Computed values

According to r²SCAN shifted to the HSE06 gap, SrCa3F8 in Pm-3m has a photon energy at which the direct absorption coefficient reaches 10 μm⁻¹ of 10.00 eV, a linear absorption coefficient (direct transitions, 589 nm) of 0.00 per μm and an ideal PCE at 0.5 μm absorber thickness (direct transitions only) of 0.0 %. According to HSE06, TlTeF5 in No. 62 has an optical permittivity ε_opt of 2.71, a real part of the refractive index of 1.65, a birefringence magnitude of 0.065, a sub-bandgap reflectance of 0.060 and an electronic part of the polarisability (αel) of 10.1 Å³ per formula unit. According to EAM (force field), Ti3Ni2Cu in No. 164 has a cell volume per atom of 14.3 A^3/atom. According to r²SCAN, ZrNbCu2Sn4 in Cm (at 16 GPa) has a distance from zirconium to the furthest atom in its first coordination sphere of 3.033 Å and a volumetric strain of -10.63 %. At the HSE06 level, Mg2CuAlSe4 in No. 121 (-3% biaxial strain in the (100) plane) shows a lowest optical phonon frequency at Γ (imaginary shown as negative) of 62.69 cm^-1. According to r²SCAN, the (110) surface of Fe3O4 in Imma (ending in Fe over Fe2O4 and, on the other side, ending in Fe2O4 over Fe) has a mean surface energy γ of 1.24 J m-2 and a mean direction-averaged surface stress (tensile positive) of 0.6 N/m. At the HSE06 level, the (11-20) facet of Pt2NiAg in No. 166 (5.5 Å film) shows an electronic density of states near the Fermi level (within about 0.2 eV) of 0.217 states/eV per atom, a spin polarization near the Fermi level of -21.54 % and a highest spin magnetic moment among all atomic sites of 1.476 μ_B. According to r²SCAN, Sr2ZnN2 in No. 139 has a modulus of the zinc nuclear quadrupole coupling e²Qq/h of 61.0 MHz, a maximum zinc nuclear quadrupole resonance (NQR) frequency of 18.3 MHz, an EFG tensor eigenvalue Vzz for N of 2.98 ×10²¹ V/m², an asymmetry parameter η of the N EFG tensor of 0.00, a modulus of the nitrogen nuclear quadrupole coupling e²Qq/h of 1.47 MHz and a maximum nitrogen nuclear quadrupole resonance (NQR) frequency of 1.10 MHz. At the PET-OMat-S (machine-learned potential) level, Pd2In in No. 12 shows a B0 of 127 GPa. At the GGA-PBEsol level, Mo6RuAlC4 in No. 187 (on the lattice of Ti6RuAlC4) shows an electronic density of states near the Fermi level (within about 0.4 eV) of 0.649 states/eV per atom. According to r²SCAN+rVV10, amorphous Si72N28 (density 2.377 g/cm³) (remark: a learned potential made the glass) has a Cahill-Pohl minimum thermal conductivity at 300 K of 1.2 W/(m K), a Cahill-Pohl minimum thermal conductivity at high temperature of 1.5 W/(m K), a compressional wave velocity of 8.11 km s⁻¹ and a vT of 4.84 km s⁻¹. At the r²SCAN+rVV10 level, C3H9Cl3GaOP in No. 9 shows an electron DOS effective mass of 0.74 m_0, an effective conduction band density of states (300 K) of 1.6e+19 cm⁻³, a spacing of the two lowest CBs of 0.42 eV, an effective mass of a hole (m*h) of 11 m_0, a hole DOS effective mass of 8.3 m_0 and an effective density of states for holes at T = 300 K of 6e+20 cm⁻³. According to r²SCAN, Sc2HfAlN in No. 123 has a DOS at the Fermi level of 0.49 per eV per atom. At the r²SCAN and r²SCAN+rVV10 level, ScGaTe3 in Pnma shows a static dielectric constant ε0 of 13.5. At the HSE06 level, ceria (CeO2) shows an optical permittivity ε_opt of 5.73, a real part of the refractive index of 2.39, a birefringence magnitude of 0.000, a sub-bandgap reflectance of 0.169 and an electronic part of the polarisability (αel) of 5.87 Å³ per formula unit. In experiments on it, the electronic permittivity is 5.31 (single crystal, transmissivity and reflectivity) and the refractive index is 2.2 (cubic, at 5000 nm). According to a dielectric-dependent hybrid with spin–orbit coupling, β-Al0.75In0.25GaO3/β-Al0.5Ga1.5O3 on β-Al0.75In0.25GaO3(010) (remark: this method failed a lab check: barrier for holes) has a valence-band offset (β-Al0.75In0.25GaO3 minus β-Al0.5Ga1.5O3) of -0.0480 eV.